DFT results

Task: estimate the TPSS result for cubic Pd (space group Fm3̄m).
Answer: mean atomic volume 15 Å³ per atom
In experiments on it, the volume is 14.75 Å³/atom (diffraction).

Q: What does r²SCAN+rVV10 give for C7P2O3 (space group P3)?
A: The mean atomic volume is 14 Å³ per atom.